{"formula": "Y2VO5", "sg": "C2/c", "xc": "HISS", "calculated maximum gap around the Fermi energy [eV]": 4.037, "calculated E_LUMO − E_HOMO [eV]": 4.037, "largest local spin magnetic moment μ_spin [μ_B]": 0.781}
{"formula": "ordered GaTe0.125Se0.875", "sg": "P1", "case": "Cl-on-Se substitution (ClSe) (site 3 of 7), 1/14 substitution", "xc": "HSE06+D3(BJ)", "calculated maximum gap around the Fermi energy [eV]": 0.520, "calculated E_LUMO − E_HOMO [eV]": 0.000}
{"formula": "BaCaZnSe3", "sg": "Cmcm", "xc": "HSE06 hybrid DFT", "calculated maximum gap around the Fermi energy [eV]": 2.770, "calculated E_LUMO − E_HOMO [eV]": 2.770}
{"formula": "Y2ScAlN4", "sg": "I-4", "xc": "HSE06 hybrid DFT", "calculated maximum gap around the Fermi energy [eV]": 3.282, "calculated E_LUMO − E_HOMO [eV]": 3.282}
{"formula": "Ba2Lu2O5", "sg": "Ima2", "case": "neutral missing Ba atom (VBa), 36-atom host supercell", "xc": "DSH", "calculated maximum gap around the Fermi energy [eV]": 2.900, "calculated E_LUMO − E_HOMO [eV]": 0.690, "largest local spin magnetic moment μ_spin [μ_B]": 0.621}
{"formula": "FrNa2P", "sg": "Pmmn", "case": "As-on-P substitution (AsP), 1/8 substitution", "xc": "HISS", "calculated maximum gap around the Fermi energy [eV]": 0.854, "calculated E_LUMO − E_HOMO [eV]": 0.854}
{"formula": "NaHgPO4", "sg": "Cmcm", "xc": "vdW-DF3-opt1", "remark": "doubtful", "calculated maximum gap around the Fermi energy [eV]": 1.680}
{"formula": "chalcopyrite magnesium silicon phosphide", "case": "Pb-on-Si substitution (PbSi), 1/10 substitution", "xc": "optB86b-vdW", "calculated maximum gap around the Fermi energy [eV]": 1.428, "calculated E_LUMO − E_HOMO [eV]": 1.428, "experimental value": "undoped MgSiP2 (chalcopyrite, I-42d): band gap 2.34 eV (UV-vis-NIR transmittance)"}
{"formula": "Ba2CdSb2", "sg": "Ibam", "case": "neutral missing Ba atom (VBa), 30-atom host supercell", "xc": "HSE06 hybrid DFT", "calculated maximum gap around the Fermi energy [eV]": 0.916, "calculated E_LUMO − E_HOMO [eV]": 0.000}
{"formula": "tetragonal SrHfO3", "sg": "I4/mcm", "case": "V substituting for Sr, 1 in 8", "xc": "GGA-PBEsol", "calculated maximum gap around the Fermi energy [eV]": 2.419, "experimental value": "undoped SrHfO3 (cubic perovskite, Pm-3m): band gap 6.1 eV"}
{"formula": "Mg2PdO4", "sg": "Cmmm", "case": "Pt-on-Pd substitution (PtPd), 1/4 substitution", "xc": "r²SCANh", "calculated maximum gap around the Fermi energy [eV]": 2.764, "calculated E_LUMO − E_HOMO [eV]": 2.764}
{"formula": "BaSr8As6", "sg": "R-3", "xc": "HSE06 hybrid DFT", "calculated maximum gap around the Fermi energy [eV]": 1.079, "calculated E_LUMO − E_HOMO [eV]": 1.079}
{"formula": "Ca2VO3", "sg": "C2/m", "case": "Cr substituting for V, 1 in 8", "xc": "DSH", "calculated maximum gap around the Fermi energy [eV]": 3.983, "calculated E_LUMO − E_HOMO [eV]": 3.983, "net spin magnetization integrated over the cell [μ_B]": 1, "largest local spin magnetic moment μ_spin [μ_B]": 3.455}
{"formula": "HfSn3S3Se5", "sg": "P3m1", "case": "Bi substituting for Sn (site 1 of 3), 1 in 9", "xc": "vdW-DF2", "remark": "doubtful", "calculated maximum gap around the Fermi energy [eV]": 0.325}
{"formula": "Cs3GaP2", "sg": "P21/c", "xc": "HSE06 hybrid DFT", "calculated maximum gap around the Fermi energy [eV]": 1.706, "calculated E_LUMO − E_HOMO [eV]": 1.706}
{"formula": "GaAlS2Se", "sg": "Cm", "case": "neutral Ga-on-Al antisite, 30-atom cell", "xc": "HSE06 hybrid DFT", "calculated maximum gap around the Fermi energy [eV]": 2.821, "calculated E_LUMO − E_HOMO [eV]": 2.821}
{"formula": "ordered ZnS0.25Se0.75", "sg": "Amm2", "case": "Cd-on-Zn substitution (CdZn) (next to 4 Se), 1/16 substitution", "xc": "HSE06 hybrid DFT", "calculated maximum gap around the Fermi energy [eV]": 2.374, "calculated E_LUMO − E_HOMO [eV]": 2.374}
{"formula": "spinel zinc gallate", "case": "Ti-on-Zn substitution (TiZn), 1/4 substitution", "xc": "HSE06 hybrid DFT", "remark": "doubtful: the moment doesn't fit the electron count, so bands are partly filled on this k-mesh", "calculated maximum gap around the Fermi energy [eV]": 3.968, "calculated E_LUMO − E_HOMO [eV]": 0.000, "net spin magnetization integrated over the cell [μ_B]": 1.75, "largest local spin magnetic moment μ_spin [μ_B]": 1.495}
{"formula": "gamma-indium monoselenide", "sg": "R3m", "case": "Cu-on-Se substitution (CuSe) (site 1 of 2), 1/14 substitution", "xc": "HSE06 hybrid DFT", "calculated maximum gap around the Fermi energy [eV]": 0.983, "calculated E_LUMO − E_HOMO [eV]": 0.000, "experimental value": "undoped InSe (γ, R3m): band gap 1.25 eV (single crystal, 298 K, PL peak energy, exfoliated multilayer flake about 20 nm thick, photoluminescence)"}
{"formula": "MgCdZn6O8", "sg": "P3m1", "case": "neutral O vacancy (site 3 of 4), 32-atom cell", "xc": "GGA-PBEsol", "calculated maximum gap around the Fermi energy [eV]": 0.805, "calculated E_LUMO − E_HOMO [eV]": 0.805}
{"formula": "ordered Mg0.5Cd0.125Zn0.375O", "sg": "P3m1", "xc": "HSE06 hybrid DFT", "calculated maximum gap around the Fermi energy [eV]": 2.345, "calculated E_LUMO − E_HOMO [eV]": 2.345}
{"formula": "SnSSe", "sg": "P3m1", "case": "P-on-Se substitution (PSe) (site 4 of 4), 8.33% P-doped", "xc": "r²SCAN+D3(BJ)", "remark": "doubtful: the moment doesn't fit the electron count, so bands are partly filled on this k-mesh", "calculated maximum gap around the Fermi energy [eV]": 0.482, "calculated E_LUMO − E_HOMO [eV]": 0.000, "experimental value": "SnSSe (alloy, P-3m1): band gap 1.59 eV (nanostructure, diffuse reflectance)"}
{"formula": "InGaAs2", "sg": "Pmm2", "xc": "HSE06 hybrid DFT", "calculated maximum gap around the Fermi energy [eV]": 0.694, "calculated E_LUMO − E_HOMO [eV]": 0.694, "experimental value": "Ga0.5In0.5As (alloy): band gap 0.8 eV (polycrystal, 100 K, direct, n = 5e16 to 2.5e18 cm-3, photoconductivity)"}
{"formula": "LaCuCdAs2", "sg": "P3m1", "case": "neutral missing La atom (VLa), 45-atom host supercell", "xc": "r2SCAN meta-GGA", "calculated maximum gap around the Fermi energy [eV]": 0.463, "calculated E_LUMO − E_HOMO [eV]": 0.000}
{"formula": "InGa4BP6", "sg": "P1", "case": "neutral missing Ga atom (VGa) (site 2 of 4), 24-atom host supercell", "xc": "HSE06 hybrid DFT", "calculated maximum gap around the Fermi energy [eV]": 0.993, "calculated E_LUMO − E_HOMO [eV]": 0.000}
{"formula": "molybdenum trioxide-II", "case": "Y-on-Mo substitution (YMo), 1/8 substitution", "xc": "optB88-vdW", "remark": "doubtful", "calculated maximum gap around the Fermi energy [eV]": 1.214, "experimental value": "undoped MoO3 (Pnma): optical gap 3.05 eV (approximate)"}
{"formula": "GaAl5P5As", "sg": "Pm", "xc": "SCAN+rVV10", "calculated maximum gap around the Fermi energy [eV]": 1.711, "calculated E_LUMO − E_HOMO [eV]": 1.711}
{"formula": "In2GaAl3N6", "sg": "R3", "xc": "DFT-LDA", "calculated maximum gap around the Fermi energy [eV]": 1.562, "calculated E_LUMO − E_HOMO [eV]": 1.562}
{"formula": "ordered CdS0.875Se0.125", "sg": "Pmm2", "case": "neutral antisite S on the Cd sublattice (SCd) (site 5 of 6), 32-atom host supercell", "xc": "DFT-LDA", "calculated maximum gap around the Fermi energy [eV]": 0.351, "calculated E_LUMO − E_HOMO [eV]": 0.351}
{"formula": "Ga7PAs2Sb4", "sg": "Imm2", "case": "neutral missing Ga atom (VGa) (site 6 of 7), 28-atom host supercell", "xc": "r²SCAN+rVV10", "calculated maximum gap around the Fermi energy [eV]": 0.505, "calculated E_LUMO − E_HOMO [eV]": 0.000}
{"formula": "aluminum sulfide (Al2S3)", "sg": "I4_1md", "case": "Te-on-S substitution (TeS) (3-fold site), 1/24 substitution", "xc": "HSE06 hybrid DFT", "calculated maximum gap around the Fermi energy [eV]": 3.638, "calculated E_LUMO − E_HOMO [eV]": 3.638, "experimental value": "undoped Al2S3 (P61): band gap 4.1 eV"}
{"formula": "vanadyl molybdate (VMoO5)", "sg": "P4/n", "case": "In-on-vanadium substitution (In_V), 1/4 substitution", "xc": "HISS", "remark": "doubtful", "calculated maximum gap around the Fermi energy [eV]": 2.922, "experimental value": "undoped VMoO5 (P4/n): band gap 1.6 eV (photoacoustic spectroscopy)"}